* GaB2N2P (I-4m2): SCAN volume 10 Å3/atom
* monoclinic CaBi$_3$S$_6$ (#11): r2SCAN+rVV10 volume 25 Å3/atom
* tetragonal Y$_5$Pd$_2$Sn (#140): r²SCAN volume 26 Å3/atom
* rhombohedral EuHg$_7$Zn$_8$Se$_8$S$_8$ (#160): HSEsol volume 24 Å3/atom
* W3Mo3Al2C4 (P-3m1): SOGGA volume 12 Å3/atom
* LiSr2AsO (P4/mmm): SG4 volume 21 Å3/atom
* orthorhombic La$_3$Ru (#62): r²SCAN volume 31 Å3/atom
* Hf5Zr7N16 (Amm2): HSE06 volume 12 Å3/atom
* cubic YAgPd$_6$O$_8$ (#200): r²SCAN volume 12 Å3/atom
* tetragonal Ac$_2$CuAlO$_6$ (#123): r²SCAN volume 12 Å3/atom
* iron pyrite (FeS$_2$): vdW-DF-cx volume 13 Å3/atom [measured: volume = 13.24 Å³/atom (diffraction)]
* Hf5VFe4 (P4/mmm): r²SCAN volume 16 Å3/atom
* cubic Al$_4$AsBi$_3$ (#215): HSE06 volume 29 Å3/atom
* Ta2Au (Fmmm): vdW-DF3-opt1 volume 17 Å3/atom
* β-OsP4 (P-1): r²SCAN volume 16 Å3/atom
* ScSbS2 (C2/c): PET-OMAD-S (machine-learned potential) volume 23 Å3/atom
* tetragonal YCu$_6$Sb (#123): r²SCAN volume 15 Å3/atom
* rhombohedral Ti$_3$Ni$_4$ (#148): r²SCAN volume 13 Å3/atom [measured: volume = 13.23 Å³/atom (diffraction)]
* Sc3MnNi6Cu6 (R3): r²SCAN volume 13 Å3/atom
* rhombohedral Ta$_7$W (#166): MS-B86bl volume 17 Å3/atom
* Tutton salt Tl$_2$Mn(SeO$_4$)$_2$·6H$_2$O: r2SCAN+U volume 12 Å3/atom
* Ti3VB4 (Cm): SevenNet-l3i5 (machine-learned potential) volume 10 Å3/atom
* SrZr0.75Hf0.25O3 (Pnma), random alloy: r²SCAN volume 14 Å3/atom
* monoclinic C$_{16}$H$_6$S$_6$ (#15), at 2 GPa: PET-MAD-S 1.6+D3(BJ) (machine-learned potential) volume 11 Å3/atom [measured: C16H6S6 (C2/c) at ambient pressure: volume = 12.73 Å³/atom (160 K, diffraction)]
* tetragonal RuFe$_2$ZnC (#123): BLYP volume 12 Å3/atom
* CaIn2PbBr6 (R3), -1.5% uniaxial strain along [0001]: SevenNet-0 (machine-learned potential) volume 37 Å3/atom
* triclinic C$_{10}$H$_{12}$P$_2$O$_4$ (#2), at 0.5 GPa: HSE06+D3 volume 10 Å3/atom
* Pd4P (Cmmm): r²SCAN volume 15 Å3/atom
* rhombohedral NaCu$_4$As$_2$ (#166): r²SCAN volume 16 Å3/atom
* trigonal Rb$_2$Sc$_6$Se$_6$S$_3$ (#162): r²SCAN volume 25 Å3/atom
* cubic Cs$_2$SeCl$_6$ (#225): r2SCAN+rVV10 volume 30 Å3/atom [measured: volume = 30.00 Å³/atom (diffraction)]
* tetragonal CuAuCdSiTe$_4$ (#82): revPBE0 volume 30 Å3/atom